Benchmark for hexagonal Mn3Ge (P63/mmc)

Bulk modulus: experiment: 65.9 GPa (hexagonal kagome, antiferromagnetic, single crystal, 300 K, resonant ultrasound spectroscopy); 66 GPa (hexagonal, resonant ultrasound spectroscopy) | calculated: r²SCAN 70 GPa
Lattice constant a: experiment: 5.347 Å (D0_19, composition Mn3.4Ge); 5.36 Å (hexagonal DO19) | calculated: HSEsol 5.656 Å; r2SCAN0 5.791 Å; LDA 5.02 Å; HSE06 5.755 Å; revPBE 5.191 Å; PBEsol 5.08 Å; r2SCAN+D4 5.322 Å; r²SCAN 5.452 Å; r2SCAN+rVV10 5.315 Å; r2SCANh 5.649 Å; RPBE 5.205 Å; PBE+D3 5.107 Å; PBE0 5.755 Å; PBE 5.155 Å